Computed values

Q: What does r2SCAN+rVV10 give for Mn<sub>2</sub>Au(001) grown on MgO(100)?
A: The minimum interfacial distance is 2.84 angstrom and the interface dipole potential step ΔV is 1.34 eV.

Task: estimate the HSE06 result for the Ag<sub>Zn</sub>–In<sub>Zn</sub> center in wurtzite zinc(II) oxide (P6<sub>3</sub>mc, #186).
Answer: M<sub>tot</sub> (q = +1) 1 Bohr magnetons and M<sub>tot</sub> (q = 0) 0 Bohr magnetons

Q: What does r2SCAN give for CoNb3S6 (P6322)?
A: The maximum integrated spin magnetization within an atomic sphere is 2.09 Bohr magnetons and the stabilization energy of the best altermagnetic state over the best competing magnetic state is -25 meV per magnetic atom.
As measured, CoNb3S6 (P6322) has an ordered moment of 1.64 μB (for Co, 10 K, powder neutron diffraction).

Task: estimate the PET-MAD-S 1.6 (machine-learned potential) result for Ge<sub>3</sub>Sn (R3m, #160).
Answer: softest optical mode frequency at q = 0 (negative if unstable) 39.34 1/cm

Task: estimate the r2SCAN+rVV10 result for C16H18Br2N2NiO2S4 (P-1).
Answer: main component V<sub>zz</sub> of the EFG tensor at N -6.84 ×10²¹ V/m², (V<sub>xx</sub> − V<sub>yy</sub>)/V<sub>zz</sub> at the N site 0.24, absolute value of eQV_zz/h at the nitrogen nucleus 3.38 MHz, highest-frequency N NQR line 2.74 MHz, main component V<sub>zz</sub> of the EFG tensor at Ni 0.58 ×10²¹ V/m² and (V<sub>xx</sub> − V<sub>yy</sub>)/V<sub>zz</sub> at the Ni site 0.47

Task: estimate the PBEsol result for Be<sub>2</sub>SeTe (I-42d, #122).
Answer: m<sub>h</sub>* (harmonic average over directions) 0.393 m_0, G<sub>Hill</sub> 46.77 GPa, polycrystalline Young's modulus (Hill) 114.4 GPa, elastic modulus C<sub>11</sub> 114.1 GPa and elastic modulus C<sub>12</sub> 45.96 GPa

Task: estimate the HSE06 result for Cu<sub>2</sub>S<sub>4</sub>SiSr (P-42c, #112) (at 4.5 GPa).
Answer: V/N 20.2 A^3/atom

Task: estimate the r2SCAN result for MgZr2Zn (P4mm).
Answer: ab-plane ρ × λ 10.87 10⁻¹⁶ Ω m² and ρλ figure of merit for c-axis transport 36.58 10⁻¹⁶ Ω m²